Computed values

Compound & Space group & Case & Theory & Remark & Result & experimental value \\
\hline
monoclinic MgBeGeSiN4(210) surface & Pc, no. 7 & - & r2SCAN meta-GGA & may be polar & surface energy 2.12 J m-2 & - \\
In3Ga4SbAs6 & R3m & +2% biaxial strain in the (0001) plane & PET-OMAD-S (machine-learned potential) & - & atomic volume 26.7 Å³ per atom & - \\
SnZnSSe & P3m1 & +3% biaxial strain in the (0001) plane & HSE06 hybrid DFT & - & electron band mass 0.16 m0 & - \\
monoclinic VH2P3O10 & P21/c, no. 14 & - & r2SCAN+U & - & first-neighbor distance r(H–O) 0.98 Å; first-neighbor distance r(P–O) 1.49 Å; first-neighbor distance r(V–O) 1.95 Å & - \\
wurtzite gallium antimonide & - & temperature: 300 K & r2SCAN+rVV10 & - & frequency ω at which the normalized cumulative κL of 100 nm grains reaches 50% 60 1/cm; frequency ω at which the normalized cumulative κL of 100 nm grains reaches 90% 118 1/cm & - \\
orthorhombic CaInAl & Pnma, no. 62 & - & r2SCAN meta-GGA & - & 11 component of the elastic stiffness tensor in Voigt notation 77.4 GPa; 12 component of the elastic stiffness tensor in Voigt notation 23.8 GPa; 13 component of the elastic stiffness tensor in Voigt notation 29.9 GPa; 22 component of the elastic stiffness tensor in Voigt notation 93.2 GPa; 23 component of the elastic stiffness tensor in Voigt notation 40.7 GPa; 33 component of the elastic stiffness tensor in Voigt notation 87.1 GPa & - \\
orthorhombic Ba2Sc2O5 & Ima2, no. 46 & neutral missing O atom (v_O) & r2SCAN meta-GGA & - & total magnetic moment difference (cell with one vacancy minus perfect cell) 0.00 μ_B & - \\
monoclinic Y2Ge2O7 (yttrium pyrogermanate) & C2/m, no. 12 & - & r2SCAN meta-GGA & - & hole effective mass at 22 degrees from the crystallographic a direction 1.7 m0; hole effective mass at 22 degrees from the direction perpendicular to the ab plane 8.7 m0; effective mass of holes in the b direction 11 m0 & - \\
orthorhombic FeOCl (ferric oxychloride) & Pmmn, no. 59 & - & BEEF-vdW, Reuss's bound, as under hydrostatic pressure & - & B0 25 GPa & bulk modulus 45 GPa (FeOCl type, 6 K, XRD equation of state) \\
monoclinic HgIn2PaBr6 & C2, no. 5 & - & r2SCAN+rVV10 & - & atomic volume 32.4 Å³ per atom & - \\
monoclinic CdZnS2(30-1) surface & Cm, no. 8 & S-terminated, with Cd2Zn2S3 beneath, from the bulk band edges & r2SCAN meta-GGA & - & surface EA 4.30 eV & - \\
monoclinic CsCuTe3(010) surface & C2/c, no. 15 & - & r2SCAN meta-GGA & - & surface electron affinity Eea calculated with a semilocal XC functional 3.35 eV; E_vac − E_VBM (semilocal DFT) 3.86 eV & - \\
tetragonal Sr2Ti2Sb2OF2 & I4/mmm, no. 139 & (001)-plane biaxial strain: +2.25%, cell clamped out of plane & GGA-PBEsol & - & min. optical phonon freq. at Γ (imag. as negative) 68.49 1/cm & - \\
monoclinic Lu2TaNbO8 & C2, no. 5 & (1+1) SL & GGA-PBEsol & - & harmonic average of the effective mass of holes over crystal directions 1.760 m0; Hill shear modulus 73.74 GPa; VRH-averaged elastic modulus E 193.0 GPa; maximum zone-centre phonon frequency ω_max of the modelled cell 805.0 1/cm; ν (Hill average) 0.309; longitudinal acoustic velocity (polycrystalline average) 5.474 km s⁻¹ & - \\
orthorhombic Ba2ZrNbO6 & Pmma, no. 51 & (2+2) SL & r2SCAN meta-GGA & - & DOS within ~0.4 eV of EF 0.162 states/eV per atom & - \\
hexagonal CaMgGe & P-62m, no. 189 & - & r2SCAN meta-GGA & - & energy above hull (E_hull) 13 meV atom⁻¹; energy of cohesion 3.21 eV per atom; calculated density 3.30 g/cm3 & - \\
monoclinic Ba3Ir2Zn & P21/c, no. 14 & - & r2SCAN meta-GGA & - & DOS at the Fermi level 0.42 per eV per atom & - \\
triclinic Mn2TiV3(PO4)6 & P1, no. 1 & - & r2SCAN+U & - & energy above hull (E_hull) 5 meV atom⁻¹; calculated density 3.31 g/cm3 & - \\
tetragonal Hg2GeSiP4 & I-4, no. 82 & - & r2SCAN meta-GGA & - & enthalpy of formation -0.07 eV per atom & - \\
monoclinic CoSeO3·H2O & P21/c, no. 14 & - & r2SCAN+U+rVV10 & - & B0 35 GPa & - \\
monoclinic Sc2I3 & C2/m, no. 12 & - & r2SCAN+rVV10 & - & energy above hull (E_hull) 1 meV atom⁻¹; energy of cohesion 3.73 eV per atom; calculated density 4.56 g/cm3; formation energy per atom including spin-orbit coupling -1.161 eV per atom & - \\
monoclinic NaPdZr2F11 & C2/m, no. 12 & - & r2SCAN meta-GGA & - & energy above hull (E_hull) 12 meV atom⁻¹; energy of cohesion 5.14 eV per atom; calculated density 3.85 g/cm3 & - \\
monoclinic CaIn2F6 & C2/c, no. 15 & - & r2SCAN shifted to the HSE06 gap & - & a-axis refractive index at 589 nm 1.70; refractive index along the b axis at 589 nm 1.71; refractive index n for 589 nm light polarised normal to (001) 1.93 & - \\
Li3CoFeS4 & P1 & - & the RPA on formation and cohesion (on r2SCAN's orbitals) & from ferromagnetic hcp Co & compound formation energy from RPA total energies -0.95 eV per atom & - \\